At the r2SCAN+rVV10 level, β-TeO₃ shows an average volume per atom of 11.3 Å³/atom. Experiment gives it a volume of 11.35 Å³/atom (diffraction).
At the PBE level, fluorite CaF₂ shows an isotropic shear modulus μ (Hill approximation) of 38.27 GPa, an E_Hill of 98.76 GPa, an elastic modulus C11 of 154.0 GPa, an elastic modulus C12 of 40.83 GPa and an elastic modulus C44 of 29.31 GPa. Measurements on CaF2 (Fm-3m) find a shear modulus of 42.5 GPa (fluorite), a Young's modulus of 98.6 GPa, a C11 of 164.2 GPa (single crystal, 298 K), a C12 of 46 GPa (cubic, single crystal, 298 K) and a C44 of 33.8 GPa (single crystal, 295.5 K).
According to PBE, cubic elpasolite Cs₂NaFeF₆ has a mass density of 4.34 g cm⁻³, an energy above the convex hull of competing phases of -17 meV atom⁻¹ and a cohesive energy of 4.05 eV per atom.
According to PBE, NbRu2Ir (P4/mmm) has a formation energy per atom of -0.35 eV per atom.